Calculated properties

DFT-r2SCAN gives Ba2NF (Fd-3m) a C11 of 96.6 GPa, a C12 of 31.9 GPa and a C44 of 24.7 GPa.

DFT-r2SCAN gives ScHfGa₃ (Cmcm) a volume-normalized absorption cross section of a small nanosphere in water (400–700 nm) of 13 μm²/μm³ and a volume-normalized absorption cross section of a small nanosphere in water (700–1350 nm) of 5.6 μm²/μm³.

DFT-r2SCAN gives YBi₃Ti₃O₁₂ (Pc) a CBM effective mass of 1.30 m_e.

r²SCAN+U and HSE06 predicts that SrMgCr(PO₄)₂ (P-1) has a clamped-ion dielectric permittivity ε(∞) of 2.85, a vibrational part of the static dielectric constant of 6.52, an index of refraction of 1.69, a birefringence of 0.033, a normal-incidence reflectance below the band gap of 0.065 and an electronic dipole polarizability of 14.0 Å³ per formula unit.

DFT-r2SCAN predicts that CrB-type HfAl has an interband part of Im ε(ω) at a photon energy of 3 eV of 13 and an interband part of Im ε(ω) at a photon energy of 5 eV of 11.

DFT-r2SCAN gives SrRu(BO₃)₂ (R-3) a net magnetic moment μ of 0.00 Bohr magnetons per atom.

PBE+U predicts that Fe₄O₅ (Cmcm) has an incompressibility of 161 GPa. Measurements on it find a bulk modulus of 190 GPa (single-crystal and powder X-ray diffraction in neon).

DFT-r2SCAN predicts that CaZn₁₁Si (C2/m) has an average net Bader charge per Ca atom of 1.34 e, an average net Bader charge per Zn atom of -0.07 e and an average net Bader charge per Si atom of -0.53 e.

DFT-r2SCAN gives ZrNbC2 (R-3m) a volume-normalized absorption cross section of a small nanosphere in water (400–700 nm) of 11 μm²/μm³ and a volume-normalized absorption cross section of a small nanosphere in water (700–1350 nm) of 13 μm²/μm³.

DFT-r2SCAN predicts that Zr₆SiAs₂ (P-62m) has an unscreened Drude plasma energy of 1.93 eV, a lowest plasmon energy ħω_pl of 17.92 eV, a localised surface plasmon Q factor (−ε_1/ε_2) for 633 nm light of 0.21, a solar absorptance of an opaque sample of 43 %, a daylight transmission at 10 nm thickness of 25 % and a width of the energy range where the principal components of Re ε differ in sign of 0.00 eV.

DFT-r2SCAN predicts that Cs₂NiAs₂ (Pmma) has a crystal density of 4.39 g/cm3, a ΔE vs. competing phases of 42 meV atom⁻¹ and a cohesive energy per atom of 2.85 eV per atom.

r²SCAN+SOC predicts that holes in SrLa2Se4 (I-42d) has a S at carrier concentration 1e+18 cm⁻³ and T = 600 K of 647 μV/K, a S at carrier concentration 1e+19 cm⁻³ and T = 600 K of 450 μV/K, a S at carrier concentration 1e+20 cm⁻³ and T = 600 K of 265 μV/K and a S at carrier concentration 1e+21 cm⁻³ and T = 600 K of 119 μV/K.

optB86b-vdW gives NbPt2 (Immm) (+1% uniaxial strain along [010]) a density of states within about 0.2 eV of the Fermi energy of 0.555 states/eV per atom, a mean carrier speed at the Fermi energy of 6.152 10⁵ m/s, a strain energy per atom of 1.031 meV atom⁻¹ and a uniaxial stress (tension positive) of 2.168 GPa.

r²SCAN+U predicts that Y3Al3Cr2O12 (Ia-3d) has a net magnetic moment μ of 0.30 Bohr magnetons per atom.

DFT-HSE06 gives NaNF (P21/c) a theoretical bandgap of 6.30 eV.

DFT-HSE06 gives La₃CoSiS₇ (P6₃) a theoretical minimum vertical gap between the valence and conduction bands of 1.60 eV.

r²SCAN+rVV10 predicts that KHg₂VBr₈ (P-1) has an E above hull of 37 meV atom⁻¹, a cohesive energy per atom of 2.56 eV per atom, a crystal density of 5.10 g/cm3 and a formation energy E_f calculated with spin–orbit coupling (SOC) of -0.955 eV per atom.

GW (G₀W₀@r²SCAN) gives ZnCd3Al4As4O4 (P1) a theoretical bandgap of 1.29 eV.

revPBE+D3 gives TlAgTe₂ (I-4m2) a formation enthalpy of 0.01 eV per atom. In the lab, it shows a formation enthalpy of -71.51 kJ/mol (298 K, EMF).

r²SCAN+U predicts that BiNiF₆ (P312) has a total DOS at the Fermi energy calculated with SOC of 0.13 per eV per atom.

DFT-r2SCAN predicts that CoZn₈ (I4/mmm) (remark: metallic, and in good metals electrons carry most of the heat) has a B/G ratio of 3.49, a v_l of 4.23 km s⁻¹, a transverse elastic wave velocity v_t of 1.92 km s⁻¹, an average elastic wave velocity v_m of 2.17 km s⁻¹, a characteristic Debye temperature Θ of 272 K and a minimum lattice thermal conductivity of 0.80 W/mK.

r²SCAN+rVV10 with HSE06 band edges gives the V_In defect in InSiTe (R-3m) a N_unpaired (q = 0) of 1 and a N_unpaired (q = -1) of 0.00.

DFT-HSE06 predicts that the N_Sb defect in TaRuSb (F-43m) has a (3-/4-) thermodynamic transition level above the valence band edge of 1.14 eV and a (3-/4-) thermodynamic transition level below the conduction band edge of 0.16 eV.

r²SCAN+U gives Sr2Mn(BO3)2 (C2/m) (at 600 K) a 50% thermal conductivity accumulation frequency of 70 1/cm and a 90% thermal conductivity accumulation frequency of 277 1/cm.

PET-OMat-S (machine-learned potential) gives Pd6Te (R-3m) a formation enthalpy of -0.15 eV per atom.

DFT-r2SCAN predicts that Sr₃Ta₆Si₄O₂₆ (P-62m) has a shear elastic modulus of 77 GPa and an E-modulus of 182 GPa.

r²SCAN+rVV10 gives Zr2As5 (Cmcm) an average net Bader charge per Zr atom of 1.69 e and an average net Bader charge per As atom of -0.68 e.

DFT-HSE06 predicts that a neutral Ca vacancy (14-fold site) in Ca3Mg7Ag4 (C2/m) (42-atom cell) has a density of states within about 0.4 eV of the Fermi energy of 0.444 states/eV per atom.

DFT-r2SCAN gives SrNiSn (P4/nmm) a formation enthalpy of -0.44 eV per atom.

r²SCAN+SOC predicts that electron carriers in α-BaAl₂Ge₂ (remark: The undoped crystal's own electrons and holes change the coefficient by 10 μV/K or more up to 10²⁰ per cm³ at 300 K, up to 10²⁰ at 600 K and up to 10²⁰ at 900 K, and the second set's often at heavier doping and lower temperature too. Those values hang on the overlap, and on giving electrons and holes the same relaxation time. r2SCAN can close a real gap. HSE06 gives these bands no gap) has a S at carrier concentration 1e+18 cm⁻³ and T = 600 K of -26 μV/K, a S at carrier concentration 1e+19 cm⁻³ and T = 600 K of -29 μV/K, a S at carrier concentration 1e+20 cm⁻³ and T = 600 K of -57 μV/K and a S at carrier concentration 1e+21 cm⁻³ and T = 600 K of -35 μV/K.

r²SCAN+rVV10 predicts that C₂H₇N₃S (P2₁/c) has a shortest H–N bond length of 1.01 Å, a shortest C–H bond length of 1.09 Å, a shortest C–N bond length of 1.33 Å and a shortest C–S bond length of 1.71 Å.

DFT-HSE06 predicts that KNa₂CeBr₆ (R3) has a max. abs. magnetic moment per Ce atom (within atomic spheres) of 0.99 μ_B.